DFT results

Formula, Symmetry, System, Theory, Calculated bandgap [eV], experiment
cubic Mg4O13S3, "P-43m, No. 215", -, PBE, 5.02, -
monoclinic AlGaCdTe4, "Pc, No. 7", -, r2SCAN+rVV10, 1.66, -
BaSrC4, C2, -, HSE06, 3.32, -
InGeP, R3m, -, r2SCAN, 0.28, -
monoclinic TiNa2O3, "C2/m, No. 12", -, r2SCAN, 3.72, -
trigonal Si4BiAs5, "P-3m1, No. 164", -, r2SCAN+rVV10, 0.00, -
orthorhombic ordered In0.5Ga0.5As0.5P0.5, "Pmc21, No. 26", "(010) facet, 14.3 Å thick film", HSE06@PBE, 1.30, -
B2 MgY, Pm-3m, -, r2SCAN, 0.00, -
hexagonal AgI3, "P-6m2, No. 187", -, r2SCAN, 0.05, -
rhombohedral ordered K0.7Na0.3Cl, "R-3m, No. 166", -, r2SCAN, 5.76, -
tetragonal NbOCl3, "P-421m, No. 113", -, r2SCAN+rVV10, 3.16, -
monoclinic Cu3LiSe2, "C2/m, No. 12", -, r2SCAN+rVV10, 0.09, -
monoclinic ordered In0.5GaAl0.5O3, "Cm, No. 8", -, AM05, 2.28, -
cubic SnIrPa, "F-43m, No. 216", -, r2SCAN+rVV10, 0.23, -
cubic AlB3N4, "P-43m, No. 215", -, GW (G₀W₀@PBE), 5.12, -
tetragonal OsK2Br6, "I4/mmm, No. 139", -, r2SCAN+rVV10, 0.29, -
tetragonal GaYN2, "P-4m2, No. 115", +1.5% (110) biaxial strain, HSE06@PBE, 1.59, -
TaP, I41md, -, PBEsol, 0.00, "band gap 0 eV (metallic, no gap)"
PdSiBr7, P-1, -, HSE06, 0.96, -
monoclinic Fe2CoO2F4, "P21/c, No. 14", -, r2SCAN+U, 2.36, -
tetragonal MgNaPO4, "I-4, No. 82", -, HSE06, 6.60, -
trigonal ordered Sc0.5Al0.5N, "P3m1, No. 156", -, HSEsol, 4.34, -
triclinic Fe2GeO5, "P-1, No. 2", -, r2SCAN, 1.03, -
B1 LiCl, -, -, HSE06, 7.78, optical gap 8.6 eV (lowest absorption peak)